Calculated properties

C9H15N5O3 [#2] was studied in HSE06 hybrid DFT, where its calculated smallest valence-to-conduction band separation at the same k-point equals 3.04 eV and its calculated energy gap including spin-orbit interaction equals 3.04 eV. α-CsSb [#19] was studied in HSE06 hybrid DFT, where its calculated smallest valence-to-conduction band separation at the same k-point equals 1.09 eV. In the lab, it shows a band gap of 0.8 eV. Within HSE06 hybrid DFT, SrS2 [#140] is found to have a calculated smallest valence-to-conduction band separation at the same k-point of 3.04 eV and a calculated energy gap including spin-orbit interaction of 2.35 eV. As measured, SrS2 (C2/c) has a band gap of 2.47 eV (nanostructure, diffuse reflectance). MgF2 [#74] was studied in HSE06 hybrid DFT, where its calculated smallest valence-to-conduction band separation at the same k-point equals 8.67 eV and its calculated energy gap including spin-orbit interaction equals 8.60 eV. In the lab, MgF2 (P42/mnm) shows an optical gap of 11.8 eV (single crystal) and a band gap of 12.4 eV (reflectance). Within HSE06 hybrid DFT, LiTlHgS2 [C2/m] is found to have a calculated smallest valence-to-conduction band separation at the same k-point of 2.15 eV, a calculated energy gap including spin-orbit interaction of 1.63 eV and a calculated lowest direct bandgap including spin-orbit interaction of 2.07 eV. TiV2O6 [#38] was studied in HSEsol, where its calculated smallest valence-to-conduction band separation at the same k-point equals 2.21 eV, its ρ equals 4.66 g cm⁻³ and its E_compound − E_competing phases equals 15 meV per atom. Tl2TcI4Br2 [C2/m] was studied in HSE06 hybrid DFT, where its calculated smallest valence-to-conduction band separation at the same k-point equals 1.68 eV. Within HSE06 hybrid DFT, InCm2SbO7 [#74] is found to have a calculated smallest valence-to-conduction band separation at the same k-point of 3.45 eV and a calculated energy gap including spin-orbit interaction of 2.99 eV. Within r²SCAN+rVV10, CsLuS2 [#166] is found to have a calculated smallest valence-to-conduction band separation at the same k-point of 3.07 eV. Cs3Ba2W2O8(AsO4) [#2] was studied in r²SCAN0, where its calculated smallest valence-to-conduction band separation at the same k-point equals 6.30 eV, its ρ equals 5.07 g cm⁻³ and its E_compound − E_competing phases equals 32 meV per atom. Ca3PuN4 [P2/c] was studied in HSE06 hybrid DFT, where its calculated smallest valence-to-conduction band separation at the same k-point equals 1.79 eV. PbFeCl5 [C2/c] was studied in HSE06 hybrid DFT, where its calculated smallest valence-to-conduction band separation at the same k-point equals 1.96 eV and its calculated energy gap including spin-orbit interaction equals 1.89 eV. Within r2SCAN meta-GGA, BeSiO3 [R-3c] is found to have a calculated smallest valence-to-conduction band separation at the same k-point of 7.05 eV. ivsite (Na3(HSO4)(SO4)) was studied in HSE06 hybrid DFT, where its calculated smallest valence-to-conduction band separation at the same k-point equals 7.18 eV and its calculated energy gap including spin-orbit interaction equals 7.18 eV. RbNdTe4 [#125] was studied in HSE06 hybrid DFT (remark: 4f levels left out), where its calculated smallest valence-to-conduction band separation at the same k-point equals 1.56 eV, its calculated energy gap including spin-orbit interaction equals 0.74 eV and its calculated lowest direct bandgap including spin-orbit interaction equals 1.50 eV. AgScUSe4 [Imma] was studied in r²SCAN+rVV10, where its calculated smallest valence-to-conduction band separation at the same k-point equals 0.66 eV and its calculated energy gap including spin-orbit interaction equals 0.00 eV. Within HSE06 hybrid DFT, Yb2Cu(SO4)2(TeO3)2 [#2] is found to have a calculated smallest valence-to-conduction band separation at the same k-point of 4.19 eV. SiO2 [#58] was studied in r2SCAN meta-GGA, where its calculated smallest valence-to-conduction band separation at the same k-point equals 6.37 eV. Measurements on SiO2 (P42/mnm) find an optical gap of 8.75 eV (single crystal, 290 K, optical absorption threshold). Within HSE06 hybrid DFT, BiCo2SbS2 [#4] is found to have a calculated smallest valence-to-conduction band separation at the same k-point of 1.31 eV. Within HSE06 hybrid DFT, Cs2RbH3 [I4/mmm] is found to have a calculated smallest valence-to-conduction band separation at the same k-point of 3.36 eV and a calculated energy gap including spin-orbit interaction of 3.36 eV. CrO3 [P21/c] was studied in HSE06 hybrid DFT, where its calculated smallest valence-to-conduction band separation at the same k-point equals 3.15 eV and its calculated energy gap including spin-orbit interaction equals 3.14 eV. Experimentally, CrO3 (Ama2) has an optical gap of 2.0 eV (crystalline). Experimentally, CrO3 (phase not stated) has an optical gap of 2.0 eV (crystalline phase). Within r²SCAN+rVV10, Ta2O5 [I41/amd] is found to have a calculated smallest valence-to-conduction band separation at the same k-point of 3.35 eV. In experiments on Ta2O5 (Amm2), the band gap is 4.0 eV (powder, diffuse reflectance). Within HSE06 hybrid DFT, EuBiW2O9 [Pnma] is found to have a calculated smallest valence-to-conduction band separation at the same k-point of 2.78 eV. Cu6PS5Br [#161] was studied in HSE06 hybrid DFT, where its calculated smallest valence-to-conduction band separation at the same k-point equals 1.96 eV and its calculated energy gap including spin-orbit interaction equals 1.95 eV. When Cu6PS5Br (F-43m) is measured, the band gap is 2.2 eV (powder, UV-vis-NIR diffuse reflectance). Within r2SCAN meta-GGA, Be2AlPN4 [#121] is found to have a calculated smallest valence-to-conduction band separation at the same k-point of 4.30 eV. Within r2SCAN meta-GGA, RbNaOsF6 [#149] is found to have a calculated smallest valence-to-conduction band separation at the same k-point of 0.76 eV and a calculated energy gap including spin-orbit interaction of 0.69 eV. Within HSE06 hybrid DFT, BaSrTiO4 [#62] is found to have a calculated smallest valence-to-conduction band separation at the same k-point of 3.59 eV and a calculated energy gap including spin-orbit interaction of 3.46 eV. Within HSE06 hybrid DFT, K5AgP2 [P63/mmc] is found to have a calculated smallest valence-to-conduction band separation at the same k-point of 1.26 eV and a calculated energy gap including spin-orbit interaction of 1.19 eV. RaPbSi2O6 [#63] was studied in HSE06 hybrid DFT, where its calculated smallest valence-to-conduction band separation at the same k-point equals 5.52 eV, its calculated energy gap including spin-orbit interaction equals 4.87 eV and its calculated lowest direct bandgap including spin-orbit interaction equals 5.27 eV. CaAsO3 [#1] was studied in HSE06 hybrid DFT, where its calculated smallest valence-to-conduction band separation at the same k-point equals 4.30 eV and its calculated energy gap including spin-orbit interaction equals 4.26 eV. zinc-blende CuCl [F-43m] was studied in HSE06 hybrid DFT, where its calculated smallest valence-to-conduction band separation at the same k-point equals 2.35 eV, its ρ equals 4.06 g cm⁻³ and its E_compound − E_competing phases equals -87 meV per atom. In experiments on CuCl (F-43m), the band gap is 3.4 eV (direct) and the density is 4.14 g/cm³ (cubic, 298 K). Tl3ZnMn2F9 [#164] was studied in HSE06 hybrid DFT, where its calculated smallest valence-to-conduction band separation at the same k-point equals 4.54 eV and its calculated energy gap including spin-orbit interaction equals 4.35 eV.